DFT results

We ran LDA on KTaO3 [Pm-3m] (started as P4mm) and found that its mean linear thermal expansion coefficient at 300 K is 4.337 10⁻⁶/K, its mean Grüneisen parameter at 300 K is 1.065, its heat capacity at constant pressure at 300 K is 100.55 J/(mol K) and its entropy at 298.15 K is 108.10 J/(mol K). Experiment gives it a linear thermal expansion coefficient of 6.8 10⁻⁶/K (single crystal), a Grüneisen parameter of 1.3 (perovskite, single crystal, 298 K) and a heat capacity of 100 J/(mol K) (powder, 303.15 K, differential scanning calorimetry). We ran PBEsol on KNaSe [#216] and found that its mean linear thermal expansion coefficient at 300 K is 30.38 10⁻⁶/K, its mean Grüneisen parameter at 300 K is 1.475, its heat capacity at constant pressure at 300 K is 75.66 J/(mol K) and its entropy at 298.15 K is 126.24 J/(mol K). We ran r2SCAN on tetragonal zircon bismuth vanadium tetraoxide (BiVO4) [#141] and found that its mean linear thermal expansion coefficient at 300 K is 8.176 10⁻⁶/K, its thermal expansion coefficient across the c axis at 300 K is 5.553 10⁻⁶/K, its thermal expansion coefficient along the c axis at 300 K is 13.42 10⁻⁶/K, its mean Grüneisen parameter at 300 K is 1.352, its heat capacity at constant pressure at 300 K is 116.64 J/(mol K) and its entropy at 298.15 K is 143.10 J/(mol K). Experimentally, BiVO4 (monoclinic, C2/c) has a linear thermal expansion coefficient of 4.664 10⁻⁶/K (ceramic, 298 to 508 K, dilatometry). When rock-salt YSb [Fm-3m] is calculated with r2SCAN, the mean linear thermal expansion coefficient at 300 K is 10.35 10⁻⁶/K, the mean Grüneisen parameter at 300 K is 1.469, the heat capacity at constant pressure at 300 K is 48.94 J/(mol K) and the entropy at 298.15 K is 78.24 J/(mol K). When w-boron nitride (BN) is calculated with PBEsol, the mean linear thermal expansion coefficient at 300 K is 1.588 10⁻⁶/K, the mean Grüneisen parameter at 300 K is 0.798, the heat capacity at constant pressure at 300 K is 16.408 J/(mol K) and the entropy at 298.15 K is 6.774 J/(mol K). When it is measured, the linear thermal expansion coefficient is 2.7 10⁻⁶/K (wurtzite, 296 K) and the heat capacity is 16.45 J/(mol K) (w-BN, wurtzite, 298.15 K, adiabatic calorimetry). When BN (phase not stated) is measured, the standard entropy is 14.8 J/(mol K) (298 K). We ran r2SCAN on Y₂CuIn [#225] and found that its mean linear thermal expansion coefficient at 300 K is 16.12 10⁻⁶/K, its heat capacity at constant pressure at 300 K is 101.84 J/(mol K) and its entropy at 298.15 K is 188.16 J/(mol K). We ran PET-OMAD-S (machine-learned potential) on CuAlTe₂ (copper aluminium ditelluride) [#122] and found that its mean linear thermal expansion coefficient at 300 K is 6.880 10⁻⁶/K, its mean Grüneisen parameter at 300 K is 0.804, its heat capacity at constant pressure at 300 K is 94.32 J/(mol K) and its entropy at 298.15 K is 153.92 J/(mol K). Experimentally, it has a linear thermal expansion coefficient of 9.13 10⁻⁶/K (chalcopyrite, powder, 298 K, average over directions, (2a+c)/3, X-ray diffraction). We ran PET-OMAD-S (machine-learned potential) on AlGaN2 [Cm] and found that its mean linear thermal expansion coefficient at 300 K is 3.236 10⁻⁶/K, its mean Grüneisen parameter at 300 K is 0.724, its heat capacity at constant pressure at 300 K is 66.96 J/(mol K) and its entropy at 298.15 K is 55.28 J/(mol K).